Calculated properties

Crystal; Symmetry; System; Method; Remark; Calculated VBM–CBM gap [eV]; experiment
CuZn2AlS4; I-42m; -; DFT-HSE06; -; 3.09; -
SrAg2Sb2; I4/mmm; -; r²SCAN+rVV10; -; 0.00; -
Ga2BP3; P3m1; +2.4% uniaxial strain along [0001]; B3LYP; -; 2.09; -
TaV2C3; P-3m1; -; DFT-r2SCAN; -; 0.00; -
ZrTi2S; Cmcm; -; DFT-r2SCAN; -; 0.00; -
Ba3SiTeSe4; I4/mcm; -; HSE06 with spin-orbit coupling; -; 2.17; -
Ba2SrF8; C2/m; -; DFT-r2SCAN; -; 1.20; -
Na4Sc3AlS8; R-3m; -; DFT-HSE06; -; 2.44; -
MgBr2; R-3m; -; HSE06+D3(BJ); -; 5.63; MgBr2 (P-3m1): band gap 8.2 eV
LaOBr (lanthanum oxide bromide); P4/nmm; -; DFT-HSE06; -; 5.30; optical gap 5.35 eV (powder, diffuse reflectance edge)
YSiTe3; P-31m; -; GW (G0W0@r²SCAN); -; 1.89; -
Sc4Pd2AuGa; R-3m; -; DFT-r2SCAN; -; 0.00; -
TiGeO4; I-4; on the lattice of SiGeO4; SCAN0; -; 7.32; -
perovskite dysprosium orthogallate; -; -; DFT-r2SCAN; 4f levels left out; 4.70; -
GeSi7; P-4m2; -; DFT-PBEsol; -; 0.42; -
LiHg2AlTe4; Pmn21; -; DFT-HSE06; -; 1.58; -
BiInO3 (bismuth indate); Pna21; +1.5% biaxial strain in the (100) plane; DFT-PBEsol; -; 2.90; -
HfSe; Pnma; -; DFT-r2SCAN; -; 0.00; -
Ca3Ru2O7; P2/c; -; DFT-HSE06; -; 0.17; -
LiGeBiS3; P3m1; -; DFT-HSE06; -; 1.58; -
Ga2Sn2S5; Pna21; -; DFT-HSE06; -; 2.33; Ga2Sn2S5 (orthorhombic): band gap 2.14 eV
Mg6PtAu2; Immm; -; DFT-r2SCAN; -; 0.00; -
Ca4Ag5Ge3; Cm; -; DFT-r2SCAN; -; 0.00; -
CoPdCu3Zn3; R3m; -; DFT-r2SCAN; -; 0.00; -
CaAg2GaF8; P2/m; -; DFT-HSE06; -; 0.94; -
Np2O2S; P-3m1; -; DFT-r2SCAN; -; 0.94; -
BaAlInPo4; I222; -; BEEF-vdW; -; 0.59; -
MnSbTe2I; C2/m; -; r²SCAN+rVV10; -; 1.20; -
chalcopyrite Ga2AsP; I-42d; -; GW (G0W0@r²SCAN); -; 2.13; Ga2AsP (alloy, F-43m): band gap 2.0 eV (300 K)
MgSnO3; P21/m; -; HSE06+D3; -; 3.31; MgSnO3 (phase not stated): optical gap 3.38 eV (film, direct allowed, spray-deposited from 1:1 Mg:Sn solution, annealed at 500 C, Tauc plot)
CaBi2Al2O7; R32; -; DFT-HSE06; -; 4.59; -
SrMnF6; Fm-3m; -; r²SCAN+U; -; 4.15; -